Calculated properties

alpha-Sr3(PO4)2 (R-3m, No. 166); DFT-PBEsol; calculated E_gap: 5.59 eV
orthorhombic Be2PN3 (Cmc2_1, No. 36), Si-on-N substitution, at (0, 0.35, 0.86) on Wyckoff site 4a, growth optimized to form this defect; r2SCAN with HSE06 band edges (remark: further charges may be stable); defect formation energy E^f for a mid-gap Fermi level: 8.37 eV
rhombohedral Sc2Ir3Ge (R-3m, No. 166); DFT-r2SCAN; reflectance at 450 nm: 54 %; reflectance at 550 nm: 59 %; reflectance at 633 nm: 58 %; reflectance at 650 nm: 60 %
orthorhombic BaY2NiO5 (Immm, No. 71); r2SCAN+U; K/μ: 1.89; longitudinal sound velocity: 6.34 km/s; S-wave velocity V_S: 3.53 km/s; mean sound velocity v_m: 3.93 km/s; characteristic Debye temperature Θ: 490 K; minimum lattice thermal conductivity κ_min: 1.3 W/m-K [experimental value: Debye temperature = 390 K (calorimetric, low-temperature specific heat)]